Calculated properties

| crystal | space group | observed | functional | remark | heat of formation [eV/atom] |
|---|---|---|---|---|---|
| Cl₄Cu₂KLi | I222 | - | r²SCAN+rVV10 | - | -1.39 |
| K2CdF6 | Fm-3m | - | r2SCAN meta-GGA | - | -2.07 |
| Mg₃Zr₂ | R3̄m | - | r2SCAN meta-GGA | - | 0.06 |
| AuRhSr₆ | C2/m | - | r²SCAN+rVV10 | - | -0.29 |
| cubic Laves phase Rh₂Sm | - | formation enthalpy -196.5 kJ/mol, or -0.6789 eV/atom (direct synthesis calorimetry at 1273 K) | HSEsol | - | -0.84 |
| Ca₂OSe | Pmmm | - | r2SCAN meta-GGA | - | -2.66 |
| BPS₄ | I222 | - | r²SCAN+rVV10 | - | -0.35 |
| MgSn2 | R-3m | - | DFT-LDA | - | -0.09 |
| Ir₄P₂Sb₂ScTa₂Y | Pm | - | DFT (PBEsol) | - | -0.72 |
| Ca₂Ga₃Ni₂ | C2/m | - | r2SCAN meta-GGA | - | -0.49 |
| MgO₈Rh₃Zn₂ | R3̄m | - | r2SCAN meta-GGA | - | -1.46 |
| Si₃SnTe₈ | C2 | - | revTPSS | doubtful: it includes the strain energy of another functional's geometry | -0.07 |